Simulation summary

| crystal | symmetry | system | theory | remark | result | lab value |
|---|---|---|---|---|---|---|
| Zn3Ag2Cu2 | C2/m | - | DFT (r2SCAN) | - | elastic modulus c46 -2.6 GPa | - |
| Mo2ZrO5 | Pmmn | - | DFT (r2SCAN) | - | net spin moment 0.00 μB per atom | - |
| NpAs2 | P4/nmm | (001) surface | r2SCAN+rVV10 | - | E_vac − E_F 4.89 eV | - |
| Ti3C2As | P6_3/mmc | - | DFT (r2SCAN) | - | bulk elastic modulus 203 GPa | - |
| C8H7NO3 | Pc | - | r2SCAN+rVV10 | - | nearest-neighbour bond length d(H–O) 1.01 angstrom; nearest-neighbour bond length d(H–N) 1.02 angstrom; nearest-neighbour bond length d(C–H) 1.08 angstrom; nearest-neighbour bond length d(C–O) 1.23 angstrom; nearest-neighbour bond length d(C–N) 1.34 angstrom; smallest carbon–carbon separation d_min 1.38 angstrom | - |
| Li2O | Fm-3m | - | HISS | - | theoretical E_gap 7.55 eV | band gap 8.0 eV (single crystal) |
| MgCsSbBr6 | P312 | at 6 GPa | hybrid DFT (HSE06) | - | average volume per atom 30.6 Å³/atom | - |
| SrPbP | P4/nmm | - | vdW-DF-cx | doubtful: it includes the strain energy of another functional's geometry | formation energy from the elements -0.76 eV/atom | - |
| MoNb | Cmmm | - | hybrid DFT (HSE06) | - | theoretical E_gap 0.00 eV | - |
| ZnCa2SbAs | P2_1/m | - | r2SCAN+rVV10 | - | average volume per atom 27.2 Å³/atom | - |
| Cs8Sb2S | Immm | - | r2SCAN+rVV10 | - | distance to the convex hull 21 meV/atom; cohesive energy (E_coh) 2.10 eV/atom; density 4.33 g/cm³; SOC-corrected formation energy -0.751 eV/atom | - |
| In4IrCa | Pmma | - | r2SCAN with spin–orbit coupling | The undoped crystal's own electrons and holes change the coefficient by 10 μV/K or more up to 10²¹ per cm³ at 300 K, up to 10²¹ at 600 K and up to 10²¹ at 900 K, and the second set's often at heavier doping and lower temperature too. Those values, of which some even have their sign reversed, hang on the overlap, and on giving electrons and holes the same relaxation time. HSE06 gives these bands no gap | 300 K thermoelectric power (TEP) without doping 0 μV/K; 600 K thermoelectric power (TEP) without doping 2 μV/K; 900 K thermoelectric power (TEP) without doping 3 μV/K | - |
| BiCaO3 | R3 | at 300 K | DFT (r2SCAN) | - | cubic-to-harmonic force ratio in percent at classical thermal displacements 17; percentage of the inverse lifetime of heat-carrying phonons due to four-phonon collisions 6; percentage of κ_lat carried by phonon coherences 12 | - |
| melt-quenched amorphous Hf0.92Al0.08O1.96 | - | - | r2SCAN+rVV10 | a learned potential made the glass | harmonic phonon specific heat at 100 K 0.116 J/(g K); harmonic phonon specific heat at 150 K 0.173 J/(g K); harmonic phonon specific heat at 200 K 0.219 J/(g K); harmonic phonon specific heat at 250 K 0.254 J/(g K); harmonic phonon specific heat at room temperature 0.280 J/(g K); harmonic phonon specific heat at 400 K 0.313 J/(g K) | - |
| I4/mcm Fe2B(001) on a F-43m BeSe(100) substrate | - | - | r2SCAN+rVV10 | this method failed a lab check: work of separation | work per unit area to separate the interface into two free surfaces 1.87 J m⁻² | - |
| Ga6IrCoBa2 | R-3m | - | DFT (r2SCAN) | - | average Bader volume per Ba atom 26.6 Å^3; average Bader volume per Co atom 16.1 Å^3; average Bader volume per Ir atom 25.2 Å^3; average Bader volume per Ga atom 19.9 Å^3 | - |
| ferroelectric NbLiO3 | - | +3.6% shear strain between [0001] and [1-100] | DFT (r2SCAN) | - | lowest optical phonon frequency at Γ (imaginary shown as negative) 155.2 cm⁻¹; average high-frequency dielectric constant 4.883; long-wavelength refractive index n_∞ averaged over polarisation directions 2.210 | unstrained NbLiO3 (R3c): electronic permittivity 4.5 (single crystal, at 1060 nm, square of refractive index at 1.06 um), refractive index 2.3 (single crystal, birefringent) |
| Li2NiMn3O8 | R-3m | - | r2SCAN+U | - | maximum atomic magnetic moment μ_max 2.65 Bohr magnetons; μ_0M_s 0.60 T; magnetic energy difference ΔE = E_other − E_FM (lowest-energy other order) -27 meV per magnetic atom | LiNi0.5Mn1.5O4 (alloy, spinel): saturation moment per atom 0.469 μB (4.2 K); LiNi0.5Mn1.5O4 (cation-ordered cubic spinel, P4332): ordered moment 2.8 μB (for Mn, 5 K, neutron powder diffraction) |
| ZrGe | Cmcm | spin-orbit: if heavy | r2SCAN with the coupling to phonons | - | linear specific heat coefficient γ_el (r2SCAN, incl. any SOC correction) 1.66 mJ/(mol K²) | - |
| R-3m PdCoO2(01-15) on R-3c Al2O3(0001), fit 2 | - | - | r2SCAN+rVV10 | this method failed a lab check: work of separation | work per unit area to separate the interface into two free surfaces 1.51 J m⁻² | - |
| Y2Sc5InN8 | P4/mmm | neutral Y vacancy (site 2 of 2), 32-atom cell | HLE16 | - | theoretical widest band gap in the vicinity of the Fermi level 1.057 eV; theoretical highest occupied to lowest unoccupied eigenvalue gap 0.000 eV | - |
| Ba4AsS2 | Cmcm | - | r2SCAN+rVV10 | - | average QTAIM charge of Ba 1.27 e; average QTAIM charge of As -1.92 e; average QTAIM charge of S -1.50 e | - |
| SnPdS4 | C2/m | - | r2SCAN+rVV10 | - | band center ε_3p − E_VBM of occupied S states -2.85 eV | - |
| InCr5S8 | C2/m | - | DFT (r2SCAN) | - | distance to the convex hull 0.0 meV/atom; cohesive energy (E_coh) 4.09 eV/atom; density 4.06 g/cm³ | - |
| C18H18O4S2 | C2 | - | r2SCAN+rVV10 | - | average Bader volume per C atom 9.7 Å^3; average Bader volume per H atom 6.2 Å^3; average Bader volume per O atom 15.2 Å^3; average Bader volume per S atom 24.4 Å^3 | - |
| Y4AgAu2 | R-3m | - | DFT (r2SCAN) | - | reflectivity for light of wavelength 450 nm 30 %; reflectivity for light of wavelength 550 nm 43 %; reflectivity for light of wavelength 633 nm 57 %; reflectivity for light of wavelength 650 nm 59 % | - |
| GaBa3N3 | P6_3/m | - | DFT (r2SCAN) | - | electronic part of the relative permittivity at the r²SCAN level 6.81 | - |
| SnMgBa | Pnma | - | DFT (r2SCAN) | - | ratio of bulk to shear moduli (K/G) 1.45; longitudinal acoustic velocity 3.71 km/s; transverse acoustic velocity 2.23 km/s; mean acoustic wave velocity 2.47 km/s; Debye temperature θ_D 230 K; lower limit of lattice thermal conductivity 0.45 W/m·K | - |
| Au2Sr6N | P2_1/c | - | DFT (r2SCAN) | - | nearest-neighbour bond length d(Sr–N) 2.57 angstrom; nearest-neighbour bond length d(Sr–Au) 3.15 angstrom | - |
| Pt5Nb4Ge5 | I-4 | - | DFT (r2SCAN) | - | EFG tensor eigenvalue V_zz for Nb 1.29 ×10²¹ V/m²; η_Q(Nb) 0.38; Nb quadrupolar coupling constant C_Q (absolute value) 9.95 MHz; highest-frequency Nb NQR line 1.64 MHz | - |
| amorphous Ta2Ti2O9/GaSb heterojunction | - | - | DFT (r2SCAN) | a learned potential made the glass; this method failed its lab check | dielectric layer mass density 5.246 g/cm³; optical permittivity of the dielectric 4.205 | - |
| Ti6C2O2N | C2/m | - | DFT (r2SCAN) | - | EFG tensor eigenvalue V_zz for C 0.33 ×10²¹ V/m²; η_Q(C) 0.02; EFG tensor eigenvalue V_zz for O -0.52 ×10²¹ V/m²; η_Q(O) 0.25; O quadrupolar coupling constant C_Q (absolute value) 0.323 MHz; highest-frequency O NQR line 0.096 MHz | - |